| formula | space group | method | remark | E_form [eV per atom] | experimental value |
|---|---|---|---|---|---|
| CsSbClF₃ | I4̄2m | r2SCAN+rVV10 | - | -2.50 | - |
| ZrTiS6 | Pm | r2SCAN+rVV10 | - | -1.28 | - |
| Hf₃TaC₄ | Pm3̄m | TPSS | doubtful: it includes the strain energy of another functional's geometry | -1.04 | - |
| TbPd₂AgIn₂ | P3̄m1 | PBE | - | -0.54 | - |
| niccolite (NiAs) | - | PBEsol | - | -0.33 | formation enthalpy = -72 kJ/mol (hexagonal, 298 K) |
| NaVO₃ | C2/m | r2SCAN | - | -2.46 | NaVO3 (C2/c): formation enthalpy = -1151 kJ/mol (298 K) |
| Sr₂YO₂(AsO₄) | Cmc2₁ | PBE | - | -2.61 | - |
| TiGe₂O₆ | C2 | r2SCAN | - | -2.23 | - |
| hexagonal MnSb | - | r2SCAN | - | -0.23 | formation enthalpy = -50 kJ/mol (298 K, thermochemical tables) |
| geikielite (MgTiO3) | R-3 | r2SCANh | - | -3.27 | formation enthalpy = -1570 kJ/mol, or -3.26 eV/atom (298 K, Kubaschewski's thermochemical tables) |
| CuMg₂GaSe₄ | I4̄2m | r2SCAN+rVV10 | - | -0.97 | - |
| CsAlVF₆ | Imma | r2SCAN+U | - | -3.48 | - |
| EuAlO(BO₃) | P6̄ | r2SCAN | - | -3.04 | - |
| CuMnOF₂ | C2/m | r2SCAN+rVV10 | - | -1.93 | - |
| PuCl₃ | P6₃/m | r2SCAN | - | -2.46 | formation enthalpy = -230 kcal/mol (298 K) |
| CdHSI | Pmn2₁ | rev-vdW-DF2 | - | -0.42 | - |
| Mg(ClO₂)₂ | P1̄ | r2SCAN | - | -0.69 | - |
| TaWMoIr | F4̄3m | PBEsol | - | -0.08 | - |
| LaAc3Ni2Pd2 | Pmm2 | r2SCAN | - | -0.51 | - |
| Tl₂CdAs₂Te₅ | R3m | r2SCANh | - | -0.17 | - |
| BiCoO₃ | Pbcm | r2SCAN+U | - | -1.26 | - |
| U₃P₃S | Cc | r2SCAN | - | -1.39 | - |
| CsNbO₃ | P4mm | r2SCAN+rVV10 | - | -2.73 | - |
| La3Mg4Cd4 | R-3m | r2SCAN | - | -0.25 | - |
| NaBaCuO₃ | P2/m | r2SCAN+rVV10 | - | -1.72 | - |
| K₃AsO₃ | P2₁3 | r2SCAN | - | -1.72 | - |
| AuTe2Cl | Cmcm | r2SCAN+rVV10 | - | -0.35 | - |
| CaLaF₅ | I4̄m2 | r2SCAN | - | -4.32 | - |
| HfNbCN | P3m1 | PBE | - | -1.09 | - |
| cubic Laves phase LaPt₂ | - | LDA+SOC | doubtful: it includes the strain energy of another functional's geometry | -1.06 | - |
| Nb4NiGa | P4/mcc | r2SCAN | - | -0.24 | - |
| alpha-GaF₃ | - | PBE | - | -2.58 | formation enthalpy = -1163 kJ/mol (hexagonal) |